Computed values

[DFT (PBEsol)] Ag2AlAsS4 (P1): lowest ω_opt(Γ) (< 0 if imaginary) = 38.73 cm⁻¹, orientationally averaged electronic relative permittivity ε_r,∞ = 9.215, directionally averaged long-wavelength refractive index = 3.036
[HSE06 + SOC] GaSb/Al0.125Ga0.875As0.125Sb0.875 (substrate: InAs(001)): conduction band lineup (second layer measured from the first layer) = -0.0688 eV, valence band lineup (first layer measured from the second layer) = 0.107 eV, theoretical bandgap of the first layer = 0.610 eV, theoretical bandgap of the second layer = 0.648 eV
[DFT (r2SCAN)] triclinic WO3 (P-1), at 300 K: frequency below which phonons contribute 50% of κ_L in 100 nm grains = 88 cm⁻¹, frequency below which phonons contribute 90% of κ_L in 100 nm grains = 342 cm⁻¹
[DFT (r2SCAN)] orthorhombic Y-Pd-Pt compound Y4Pd3Pt (Pmm2): electronic DOS at the Fermi energy = 0.66 per eV per atom
[r2SCAN+rVV10 with HSE06 band edges] orthorhombic GeO (Pca2_1), N replacing O (remark: further charges may be stable): acceptor ionization energy (−1/0) = 0.61 eV, (−1/0) defect level below the bottom of the conduction band = 2.10 eV
[DFT (r2SCAN)] MgAu2F8 (I-4): energy above the hull (EAH) = 66 meV atom⁻¹, cohesive energy per atom = 3.27 eV/atom, mass density = 6.29 g/cm3, SOC-corrected formation energy = -1.873 eV/atom
[DFT (r2SCAN)] cubic plutonium phosphide (PuP) (Fm-3m): site-projected magnetic moment of Pu = 4.69 μ_B, site-projected magnetic moment of P = -0.19 μ_B [expt.: ordered moment = 0.75 μB (for Pu)]
[rSCAN] tetragonal Fe-Nb-Ga compound FeNb2Ga2 (P4/mbm): average DOS within approximately ±0.2 eV of the Fermi level = 0.451 states/eV per atom, near-E_F spin polarization = -2.81 %, maximum atom-resolved spin moment = 2.842 μ_B
[PBEsol+D3(BJ)-ATM] cubic cesium potassium phosphide (CsK2P) (Fm-3m): lowest ω_opt(Γ) (< 0 if imaginary) = 81.80 cm⁻¹, orientationally averaged electronic relative permittivity ε_r,∞ = 6.916, directionally averaged long-wavelength refractive index = 2.630, linear birefringence (e-ray index minus o-ray index) = 0.000
[DFT (r2SCAN)] hexagonal Sc-Ir-Sn compound ScIrSn (P-62m): elastic stiffness constant C11 = 242 GPa, elastic stiffness constant C12 = 119 GPa, elastic stiffness constant C13 = 125 GPa, elastic stiffness constant C33 = 120 GPa, elastic stiffness constant C44 = 76.0 GPa
[r2SCAN with HSE06 band edges] orthorhombic Cu2CdGeSe4, Li replacing Cd, defect formation energy minimized over growth conditions: energy of formation for net charge 0 with the electron chemical potential at the VBM = 0.63 eV, energy of formation for net charge -1 with the electron chemical potential at the VBM = 0.68 eV
[DFT (r2SCAN)] Y2Pd3Ag2 (C2/m): electronic DOS at the Fermi energy = 0.47 per eV per atom